NaOsO₃ (R3̄c)
functional: r²SCAN
largest atomic moment: 1.02 μB
magnetisation: 0.00 T
lead of parallel spins over the best other order: -214 meV per magnetic atom
experiment: NaOsO3 (perovskite, Pnma): ordered moment 1 μB (for Os)

Cs3Mo2Cl9 (P-3m1)
functional: r²SCAN+rVV10
largest atomic moment: 1.94 μB
magnetisation: 0.00 T
lead of parallel spins over the best other order: -56 meV per magnetic atom

MnTiO₃-II
functional: PBEsol
largest atomic moment: 3.74 μB
magnetisation: 0.00 T
lead of parallel spins over the best other order: -115 meV per magnetic atom
experiment: ordered moment 3.9 μB (for Mn, at 2 K, by neutron diffraction)

orthorhombic CaMoO₃
functional: r²SCAN
largest atomic moment: 0.86 μB
magnetisation: 0.00 T
size of the spin polarisation at Fermi level: 0.0 %
lead of parallel spins over the best other order: -90 meV per magnetic atom

RbBiFe₂O₅ (Cmc2₁)
functional: r²SCAN+rVV10
largest atomic moment: 3.47 μB
magnetisation: 0.00 T
lead of parallel spins over the best other order: -396 meV per magnetic atom

Li₉Cr₂F₁₅ (P3̄)
functional: r²SCAN+U
remark: the magnetic order is undecided
largest atomic moment: 2.41 μB
magnetisation: 0.29 T
lead of parallel spins over the best other order: 0.0 meV per magnetic atom

LiNd (Pm-3m)
functional: r²SCAN
remark: 4f moments left out; the magnetic order is undecided
largest atomic moment: 0.21 μB
magnetisation: 0.10 T
size of the spin polarisation at Fermi level: 5 %
lead of parallel spins over the best other order: 11.7 meV per magnetic atom

TiMn4BeGa2 (I41/amd)
functional: r²SCAN
largest atomic moment: 3.26 μB
magnetisation: 1.21 T
size of the spin polarisation at Fermi level: 17 %

EuZrNbB₆ (P6mm)
functional: r²SCAN
largest atomic moment: 6.53 μB
magnetisation: 0.00 T
size of the spin polarisation at Fermi level: 0.0 %
lead of parallel spins over the best other order: -5 meV per magnetic atom

Cu2As2O7 (C2/m)
functional: PBEsol
largest atomic moment: 0.56 μB
magnetisation: 0.00 T
lead of parallel spins over the best other order: -46 meV per magnetic atom

MnCr₂S₄ (Imma)
functional: r²SCAN
largest atomic moment: 4.16 μB
magnetisation: 0.47 T
size of the spin polarisation at Fermi level: 100 %
lead of parallel spins over the best other order: -5.7 meV per magnetic atom
experiment: MnCr2S4 (Fd-3m): ordered moment 4.7 μB (powder, for Mn, 4.2 K, neutron diffraction), saturation moment per atom 0.1857 μB (powder, 4.2 K, magnetisation)

MnPtF₆ (R3̄)
functional: r²SCAN+U
largest atomic moment: 4.20 μB
magnetisation: 0.00 T
lead of parallel spins over the best other order: -6 meV per magnetic atom